Computed values

With r²SCAN, we obtain for delta-Ho2S3 (remark: without LO-TO splitting) a highest-frequency Γ mode without LO–TO splitting of 361 1/cm.
With r²SCAN, we obtain for orthorhombic NbTaAl [Imma] (lattice fixed to that of NbWAl) (remark: without LO-TO splitting) a highest-frequency Γ mode without LO–TO splitting of 536 1/cm.
Calculations on tetragonal YPt2B2C [I4/mmm] with r²SCAN (remark: without LO-TO splitting) yield a highest-frequency Γ mode without LO–TO splitting of 1362 1/cm.
Calculations on trigonal RhTeBr [P3m1] with rev-vdW-DF2 (remark: without LO-TO splitting) yield a highest-frequency Γ mode without LO–TO splitting of 239 1/cm.
Calculations on tetragonal Ga4SnSb2Te [I-42m] with r²SCAN+rVV10 (remark: without LO-TO splitting) yield a highest-frequency Γ mode without LO–TO splitting of 241 1/cm.
With r²SCAN, we obtain for tetragonal CsRbH2I4 [I422] (remark: without LO-TO splitting) a highest-frequency Γ mode without LO–TO splitting of 759 1/cm.
With GGA-PBEsol, we obtain for tetragonal SrPd2SnP [I4mm] (remark: without LO-TO splitting) a highest-frequency Γ mode without LO–TO splitting of 259 1/cm.
With r²SCAN+D3(BJ)-ATM, we obtain for CaS3 [Aea2] (-2.25% biaxial strain in the (001) plane) (remark: without LO-TO splitting) a highest-frequency Γ mode without LO–TO splitting of 497 1/cm.
Calculations on CsB3S5 [P1] with PET-OMat-S (machine-learned potential) (remark: without LO-TO splitting) yield a highest-frequency Γ mode without LO–TO splitting of 942 1/cm.
With MACE-MPA-0 (machine-learned potential), we obtain for hexagonal ZrVP [P-62m] (remark: without LO-TO splitting) a highest-frequency Γ mode without LO–TO splitting of 413 1/cm.
Calculations on Rb3NbS4 [Pnma] with r²SCAN+rVV10 (remark: without LO-TO splitting) yield a highest-frequency Γ mode without LO–TO splitting of 460 1/cm.
Calculations on monoclinic Y2O3 [C2/m] (uniaxial strain ∥ [100]: +1.5%) with SevenNet-0+D3(BJ) (machine-learned potential) (remark: without LO-TO splitting) yield a highest-frequency Γ mode without LO–TO splitting of 592 1/cm. When unstrained Y2O3 (Ia-3) is measured, the highest zone-centre phonon is 592 cm⁻¹ (powder, Raman).
With r²SCAN, we obtain for rhombohedral Ca3YRhO6 [R-3c] (remark: without LO-TO splitting) a highest-frequency Γ mode without LO–TO splitting of 611 1/cm.
Calculations on tetragonal BaMnP [P4/nmm] with SevenNet-l3i5 (machine-learned potential) (remark: doubtful: it relaxed to a cell whose proportions differ from the given one's by over 8%; without LO-TO splitting) yield a highest-frequency Γ mode without LO–TO splitting of 357 1/cm.
With HISS, we obtain for tetragonal In4N2PAs [I-42m] (remark: without LO-TO splitting) a highest-frequency Γ mode without LO–TO splitting of 503 1/cm.
With MACE-MPA-0 (machine-learned potential), we obtain for tetragonal Rh5Ni [P4/mmm] (+2% strain along [001], no Poisson relaxation) (remark: without LO-TO splitting) a highest-frequency Γ mode without LO–TO splitting of 205 1/cm.
Calculations on Pd4S [P-421c] (+3.6% uniaxial strain along [100]) with HSE03 (remark: without LO-TO splitting) yield a highest-frequency Γ mode without LO–TO splitting of 363 1/cm.
With r²SCAN, we obtain for rhombohedral BaVF6 [R-3m] (remark: without LO-TO splitting) a highest-frequency Γ mode without LO–TO splitting of 623 1/cm.
With DFT-LDA, we obtain for wurtzite InN [P6_3mc] (remark: without LO-TO splitting) a highest-frequency Γ mode without LO–TO splitting of 578 1/cm. Experimentally, InN (F-43m) has a highest zone-centre phonon of 457 cm⁻¹ (film, Raman scattering).
With r²SCAN, we obtain for monoclinic Ca2RhF8 [C2/m] (remark: without LO-TO splitting) a highest-frequency Γ mode without LO–TO splitting of 646 1/cm.
With GGA-PBEsol, we obtain for YGa3N4 [I-42m] (on the lattice of InGa3N4) (remark: without LO-TO splitting) a highest-frequency Γ mode without LO–TO splitting of 665 1/cm.
With PET-OMat-S (machine-learned potential), we obtain for CaCo2As2 [P-3m1] (remark: without LO-TO splitting) a highest-frequency Γ mode without LO–TO splitting of 275 1/cm.
Calculations on Ta4Pt [Fmmm] with HISS (remark: without LO-TO splitting) yield a highest-frequency Γ mode without LO–TO splitting of 181 1/cm.
With r²SCAN, we obtain for hexagonal La3AgSnS7 [P6_3] (remark: without LO-TO splitting) a highest-frequency Γ mode without LO–TO splitting of 390 1/cm.
With GGA-PBEsol, we obtain for cubic Ba2AlNbO6 [Fm-3m] (+2.4% strain along [111], no Poisson relaxation) (remark: without LO-TO splitting) a highest-frequency Γ mode without LO–TO splitting of 734 1/cm.
Calculations on trigonal InAl2PAs2 [P3m1] (uniaxial strain ∥ [0001]: +2%) with r²SCAN (remark: without LO-TO splitting) yield a highest-frequency Γ mode without LO–TO splitting of 409 1/cm.
With HSE, we obtain for tetragonal Cs2AlCl5 [P4/mmm] (remark: without LO-TO splitting) a highest-frequency Γ mode without LO–TO splitting of 383 1/cm.
Calculations on orthorhombic TaMoN2 [Pmn2_1] with PET-MAD-S 1.6 (machine-learned potential) (remark: without LO-TO splitting) yield a highest-frequency Γ mode without LO–TO splitting of 723 1/cm.
Calculations on monoclinic Co3PtAl2 [Cm] with PET-OMat-S (machine-learned potential) (remark: without LO-TO splitting) yield a highest-frequency Γ mode without LO–TO splitting of 360 1/cm.
With r²SCAN, we obtain for tetragonal DyBi2O4Br [P4/mmm] (remark: without LO-TO splitting) a highest-frequency Γ mode without LO–TO splitting of 547 1/cm.
Calculations on ZB InP (-2% equibiaxial strain in (110)) with Vashishta (force field) (remark: without LO-TO splitting) yield a highest-frequency Γ mode without LO–TO splitting of 340 1/cm. Experiment gives unstrained InP (zinc blende (B3), F-43m) a highest zone-centre phonon of 306.9 cm⁻¹ (confocal micro-Raman).
Calculations on rhombohedral Cd2Zn2Se3Te [R3m] with Stillinger-Weber (force field) (remark: without LO-TO splitting) yield a highest-frequency Γ mode without LO–TO splitting of 307 1/cm.